Reported measurements

When Ni2TiSn (L2_1, Fm-3m, Z = 4) is measured, the volume of the conventional unit cell is 225.9 Å³.
Researchers measured CuBiPtS3 (P212121, 24 atoms per cell, diffraction) and found that its volume of the conventional unit cell is 487.8 Å³.
Researchers measured RbReO4 (H0_4 type, I41/a, Z = 4) and found that its volume of the conventional unit cell is 445.6 Å³.
When RuS2 (pyrite, Pa-3, 12 atoms per cell) is measured, the volume of the conventional unit cell is 176.5 Å³.
When TaC (B1, Fm-3m, Z = 4) is measured, the volume of the conventional unit cell is 88.18 Å³.
Researchers measured Hf5GaSn3 (P63/mcm, Z = 2, single crystal, single-crystal X-ray diffraction) and found that its volume of the conventional unit cell is 366.8 Å³.
When PuBi (fcc, Fm-3m, 8 atoms per cell) is measured, the volume of the conventional unit cell is 256.2 Å³.
Researchers measured La3InN (Pm-3m, 5 atoms per cell, experimental value quoted from Zhao et al.) and found that its volume of the conventional unit cell is 133.4 Å³.
Researchers measured C6H9O3N7 (P-1, 50 atoms per cell, 295 K, diffraction) and found that its volume of the conventional unit cell is 489.1 Å³.
Researchers measured MnSnPd2 (Fm-3m, Z = 4, polycrystal, X-ray diffraction) and found that its volume of the conventional unit cell is 260.1 Å³.
When NaCrSe2 (rhombohedral, R-3m, hexagonal axes, Z = 3) is measured, the volume of the conventional unit cell is 246.6 Å³.
When Sr6Mg23 (Th6Mn23 type, Fm-3m, 116 atoms per cell) is measured, the volume of the conventional unit cell is 3315 Å³.